Calculated properties

formula & symmetry & case & theory & result & measured \\
\hline
MnNi6Ir & P4/mmm & - & r2SCAN + spin-orbit coupling & magneto-crystalline anisotropy energy density K_MCA 6.25 MJ/m³; magnetocrystalline energy 0.51 meV per magnetic atom; anisotropy field 13 T; magnetic hardness parameter κ 2.26; theoretical (BH)_max 305 kJ/m³; spin contribution to the magnetization 1.24 T & - \\
trigonal Al2Au2AgCa & P-3m1, trigonal & - & DFT-r2SCAN & avg. Bader vol. (Ca) 14.3 Å3; avg. Bader vol. (Ag) 18.5 Å3; avg. Bader vol. (Au) 32.8 Å3; avg. Bader vol. (Al) 9.9 Å3 & - \\
hexagonal NiLaSb & P63/mmc, hexagonal & - & DFT-HSE06 & calculated SOC-corrected band gap 0.00 eV & - \\
monoclinic LaNaK2Br6 & P21/c, monoclinic & - & r2SCAN+rVV10 & ΔE_hull 43 meV/atom; E_coh per atom 3.67 eV/atom; volumetric mass density 3.56 g/cc & - \\
monoclinic Ba2CoO6H6 & P21/c, monoclinic & - & r2SCAN+U & Ba-projected ⟨ωph⟩ 98 cm⁻¹; Co-projected ⟨ωph⟩ 188 cm⁻¹; O-projected ⟨ωph⟩ 332 cm⁻¹; H-projected ⟨ωph⟩ 1638 cm⁻¹ & - \\
orthorhombic GaNa5O4 & Pbca, orthorhombic & - & DFT-r2SCAN & V/N 13.5 Å3/atom & volume = 13.79 Å³/atom (diffraction) \\
kieserite (MgSO4·H2O) & - & n-type carriers & r2SCAN + spin-orbit coupling & S (300 K, doping 1e+18 cm⁻³) -406 uV/K; S (300 K, doping 1e+19 cm⁻³) -215 uV/K; S (300 K, doping 1e+20 cm⁻³) -70 uV/K & - \\
rhombohedral Sn2Pt3Mg2 & R3m, rhombohedral & - & DFT-r2SCAN & calculated SOC-corrected band gap 0.00 eV & - \\
tetragonal FeLaGe & P4/nmm, tetragonal & - & r2SCAN+rVV10 & calculated energy band gap 0.00 eV & - \\
monoclinic PtFeSb6 & C2/m, monoclinic & - & r2SCAN+rVV10 & heat of formation -0.21 eV/atom & - \\
tetragonal CoTaY & P4/nmm, tetragonal & - & DFT-r2SCAN & V/N 19.8 Å3/atom & - \\
AuInHfO5 & P4212 & - & DFT-r2SCAN & V/N 11.4 Å3/atom & - \\
rhombohedral In3Cu8Mg & R3m, rhombohedral & - & DFT-r2SCAN & nearest-neighbour Cu–Cu distance 2.47 Å; dNN(Cu–In) 2.86 Å; dNN(Mg–Cu) 2.89 Å & - \\
Cu2CrO4 & Fd-3m & - & r2SCAN+U & dNN(Cr–O) 1.78 Å; dNN(Cu–O) 2.07 Å & - \\
monoclinic RuCdCsCl6 & C2, monoclinic & - & r2SCAN+rVV10 shifted to the HSE06 gap & refractive index in the long-wavelength limit 1.79; electronic contribution to the dielectric constant 3.22; 589 nm refractive index 2.01; static electronic birefringence 0.060; birefringence value (Δn) at λ = 589 nm 0.341; direct-transition absorption onset at α = 1 × 10⁴ cm⁻¹ 2.10 eV & - \\
orthorhombic Ga2Cd2PdMgGd3 & Amm2, orthorhombic & - & DFT-r2SCAN & dNN(Mg–Pd) 2.74 Å; dNN(Cd–Ga) 2.82 Å; dNN(Gd–Pd) 2.98 Å & - \\